First-principles data

TeBr2F2 [Fmm2] / DFT-r2SCAN / volumetric mass density: 3.80 g cm⁻³ / formation energy with respect to competing phases: 105 meV atom⁻¹ / cohesive energy (E_coh): 2.56 eV atom⁻¹
RuPo2 [P2_1/m] / r2SCAN+rVV10 / shear elastic modulus: 23 GPa / Young's modulus: 60 GPa
NaBeAlP2 [P2_1/m] / DFT-HSE06 / calculated min. direct gap: 2.10 eV / volumetric mass density: 2.26 g cm⁻³ / formation energy with respect to competing phases: 8 meV atom⁻¹
ThTi2N4 [Pnma] / DFT-r2SCAN / E_form: -1.67 eV atom⁻¹
K6MgO4 [P6_3mc] / DFT-HSE06 / calculated min. direct gap: 3.15 eV
Cs2MnCl6 [Fm-3m] / r2SCAN+rVV10 / volumetric mass density: 3.45 g cm⁻³ / formation energy with respect to competing phases: -79 meV atom⁻¹ / cohesive energy (E_coh): 3.29 eV atom⁻¹
SrGd2Al2O7 [I4/mmm] / r2SCANh / calculated min. direct gap: 5.36 eV / volumetric mass density: 7.00 g cm⁻³ / formation energy with respect to competing phases: -19 meV atom⁻¹
Cu3O4 [Pnnm] / DFT-r2SCAN / maximum local magnetic moment: 0.24 μ_B / magnetic polarization J: 0.15 T / absolute DOS spin polarization at EF: 97 % / energy by which FM order is favored over the best competing order: 12 meV per magnetic atom
LiSmO2 [Pnma] / DFT-r2SCAN / volumetric mass density: 5.88 g cm⁻³ / formation energy with respect to competing phases: 17 meV atom⁻¹; vs experiment: LiSmO2 (δ, P21/c): density 6.64 g/cm³ (powder, from unit cell)
Ba2Mn3As3F [P4/mmm] / r2SCAN+rVV10 / maximum local magnetic moment: 3.93 μ_B / magnetic polarization J: 0.00 T
BaY2TiO6 [P2_1] / DFT-HSE06 / calculated min. direct gap: 5.26 eV
CsCl-type VMn(110), t_film = 6.1 Å / DFT-PBEsol (remark: doubtful) / mean density of states in a window of roughly ±0.2 eV centred on EF: 1.237 states/eV per atom
Zr3O4TeS [P4mm] / r2SCAN+rVV10 / volumetric mass density: 6.20 g cm⁻³ / formation energy with respect to competing phases: 26 meV atom⁻¹ / cohesive energy (E_coh): 6.88 eV atom⁻¹
Al4As3Sb [P3m1] / DFT-PBEsol / electron effective mass: 0.14 m_e
PdCuZn2 [Fm-3m] / DFT-r2SCAN / volumetric mass density: 9.39 g cm⁻³ / formation energy with respect to competing phases: 25 meV atom⁻¹ / cohesive energy (E_coh): 3.06 eV atom⁻¹ / N(EF): 0.30 per eV per atom
ZB GaAs / PBEsol on HSE06 bands+SOC / electron mobility averaged over all directions at 300 K: 9134 cm2/V·s / directionally averaged hole mobility at 300 K: 400.5 cm2/V·s; vs experiment: electron mobility 8800 cm²/(V s) (sphalerite, 298 K), hole mobility 400 cm²/(V s) (bulk)
Sr3Mg3CuHg2 [P-62m] / DFT-r2SCAN (remark: metallic, and in good metals electrons carry most of the heat) / mean sound velocity (Debye average): 1.50 km s⁻¹ / maximum sound velocity over all directions: 3.24 km s⁻¹ / minimum acoustic velocity v_min over all propagation directions: 0.99 km s⁻¹ / longitudinal acoustic impedance of the polycrystalline aggregate: 15.7 MRayl / amorphous limit of the lattice thermal conductivity at 300 K from the Cahill model: 0.33 W m⁻¹ K⁻¹
Aurivillius-phase BaBi2Ta2O9 [I4/mmm] / DFT-r2SCAN / net magnetization: 0.00 μ_B/atom
ScNbB4 [Pmmm] / DFT-r2SCAN / V/N: 9.5 Å3/atom
LiBeGe [P-6m2] / DFT-PBE / V/N: 13.8 Å3/atom
CsInBiSb [Pc], temperature: 300, doping: 20 / DFT-r2SCAN / Nv*K* for holes (p = 10²⁰ cm⁻³, T = 300 K): 1.6 / peak thermoelectric power factor (PF) for holes at 300 K with a constant relaxation time of 10 fs: 5.8 μW/(cm K²) / peak thermoelectric power factor (PF) for holes along the most favourable axis at 300 K with a constant relaxation time of 10 fs: 11.0 μW/(cm K²) / ratio of the maximum p-type power factor along the best axis to the worst-axis power factor at the same carrier concentration and 300 K: 379.2
HfO2 [P4/nbm] / DFT-HSE06 / calculated E_gap: 5.84 eV; vs experiment: HfO2 (phase not stated): band gap 5.6 eV
rhombohedral Sb2Te3 [R-3m] / DFT (LDA) / V/N: 30.7 Å3/atom; vs experiment: volume 31.24 Å³/atom (diffraction)
IrPt2Ni5Si8 [Pm], +2.4% equibiaxial strain in (001) / r2SCAN+rVV10 / mean density of states in a window of roughly ±0.4 eV centred on EF: 0.258 states/eV per atom / energy difference ΔE with respect to the unstrained lattice: 16.44 meV atom⁻¹ / mean in-plane stress σ∥ (positive = tensile): 8.137 GPa